C15 HoRh$_{2}$ / PBE0 / volume: 17.2 Å^3/atom [experimental value: volume 17.06 Å³/atom (diffraction)]
Fe2P-type Pd$_{2}$Ge, holes / HSE06 with spin–orbit coupling / absolute Seebeck coefficient S(T = 600 K) at doping level N = 1e+18 cm⁻³: 5 μV/K / absolute Seebeck coefficient S(T = 600 K) at doping level N = 1e+19 cm⁻³: 5 μV/K / absolute Seebeck coefficient S(T = 600 K) at doping level N = 1e+20 cm⁻³: 5 μV/K / absolute Seebeck coefficient S(T = 600 K) at doping level N = 1e+21 cm⁻³: 6 μV/K
LaBiSnO$_{6}$ in P$\bar{3}$1c / DFT (r2SCAN) / formation energy relative to the convex hull: 36 meV per atom / cohesive energy E$_{c}$: 5.00 eV per atom / ρ$_{calc}$: 6.92 g/cm³ / spin-orbit-corrected formation energy per atom: -1.998 eV per atom
TiPdAu$_{4}$ in P2$_{1}$/m / DFT (r2SCAN) / Ti 3d projected DOS at the Fermi level (states/eV per Ti atom): 1.62 / Pd 4d projected DOS at the Fermi level (states/eV per Pd atom): 0.31 / Au 5d projected DOS at the Fermi level (states/eV per Au atom): 0.10
RhAu$_{8}$ in I4/mmm / DFT (r2SCAN) / cell parameter a: 8.623 Å / lattice parameter c: 4.135 Å / ρ$_{calc}$: 18.13 g/cm³ / average nearest-neighbor distance: 2.839 Å / shortest interatomic contact: 2.826 Å
RbK2GdCr2O8 in C2 / r²SCAN+U / volume: 16.6 Å^3/atom
ZrVFe$_{4}$ in F$\bar{4}$3m / DFT (r2SCAN) / d ln M/d ln V: 1.06 / bulk modulus of elasticity: 139 GPa
Sr$_{4}$Al$_{5}$Si$_{6}$ in Cmc2$_{1}$ / DFT (r2SCAN) / smallest silicon–silicon separation d$_{min}$: 2.42 Å / shortest Al–Si bond length: 2.46 Å / shortest Sr–Si bond length: 3.10 Å
Pr$_{5}$Ni$_{19}$ in R$\bar{3}$m / DFT (r2SCAN) / M$_{tot}$ (excl. 4f): 5.05 μB per formula unit / magnetization excluding 4f moments: 0.17 T / Fermi-level spin polarization in percent (4f moments excluded): -36
Sr$_{3}$Al$_{2}$Si$_{3}$O$_{12}$ in Ia$\bar{3}$d / PBEsol ΔSCF, scaled to measurement / estimated energy of the first Ce³⁺ 4f–5d absorption band: 2.56 eV
RbSSe2Sn in P-1 / r²SCAN+rVV10 shifted to the HSE06 gap / principal refractive index at 589 nm (3° from b): 2.42 / index of refraction at 18° to the a-axis for a wavelength of 589 nm: 2.68 / n(589 nm) nearly ⊥ ab: 2.93
GaSn$_{2}$Ge in I$\bar{4}$2d / DFT (r2SCAN) / main component V$_{zz}$ of the EFG tensor at Ge: 0.43 ×10²¹ V/m² / η$_{Q}$(Ge): 0.00 / Ge quadrupolar coupling constant C$_{Q}$ (absolute value): 2.03 MHz / highest ν$_{NQR}$(Ge): 0.338 MHz
Na2ZnSiO4 in Pna21 / hybrid DFT (HSE06) / high-frequency relative permittivity: 2.53 / real part of the refractive index: 1.59 / birefringence: 0.013 / below-gap reflectance: 0.052 / α$_{el}$: 8.08 Å³ per formula unit
Sr2Cd17 in R-3m / DFT (r2SCAN) / ρ$_{calc}$: 7.81 g/cm³ / E$_{compound}$ − E$_{competing}$ phases: 5 meV per atom / cohesive energy E$_{c}$: 1.33 eV per atom / DOS at the Fermi level: 0.36 per eV per atom
Zr$_{3}$CoRu$_{2}$ in P4/mmm / DFT (r2SCAN) / unscreened Drude ħω_p: 4.35 eV / minimum unscreened plasma energy over polarizations: 4.13 eV / first (lowest) plasmon energy: 12.98 eV / total solar absorptance of an opaque surface: 46 % / daylight transmittance of a 10 nm film: 21 % / width of the photon-energy range with hyperbolic dispersion: 0.00 eV
Zr$_{2}$BS in R$\bar{3}$m / DFT (r2SCAN) (remark: metallic, and in good metals electrons carry most of the heat) / ratio of bulk modulus to shear modulus: 1.41 / longitudinal sound velocity: 7.03 km/s / S-wave velocity V$_{S}$: 4.25 km/s / mean acoustic wave velocity: 4.70 km/s / T$_{Debye}$: 549 K / minimum lattice thermal conductivity κ$_{min}$: 1.3 W/mK